Q: What does r2SCAN+rVV10 give for triclinic C14H20Cl4N2O4U in P-1?
A: The volume per atom is 10.9 Å3/atom.
Measurements on C14H20Cl4N2O4U (P-1) find a volume of 11.34 Å³/atom (100 K, diffraction).

Q: What does r2SCAN give for orthorhombic SrNiH3 in Cmcm?
A: The shear elastic modulus is 29 GPa and the Young's modulus E is 74 GPa.

Q: What does r2SCAN give for cubic Bi4Pd6O19 in I23?
A: The Drude plasma energy ħΩ_p is 1.11 eV, the rms electron group velocity at E_F is 1.09 ×10⁵ m/s and the ρλ is 46.3 ×10⁻¹⁶ Ω m².

Q: What does r2SCAN+rVV10 give for tetragonal LaMnSb2 in P4/nmm?
A: The largest local spin moment inside an integration sphere is 4.15 Bohr magnetons.

Task: estimate the r2SCAN result for triclinic Hf7ZrO16 in P1.
Answer: incompressibility 220 GPa

Task: estimate the r2SCAN+rVV10 result for the Cr2AlC(0001) [P6_3/mmc]/La4Ti3O12(0001) [R-3] interface (remark: this method failed a lab check: work of separation).
Answer: work of separation 2.21 J/m^2

Task: estimate the r2SCAN result for trigonal Ba3CaSn2O9 in P-3m1.
Answer: average Bader volume per Ba atom 23.3 Å³, average Bader volume per Ca atom 10.6 Å³, average Bader volume per Sn atom 9.5 Å³ and average Bader volume per O atom 14.3 Å³

Task: estimate the r2SCAN result for monoclinic EuZr(AsO4)2 in C2/m.
Answer: volume per atom 14.8 Å3/atom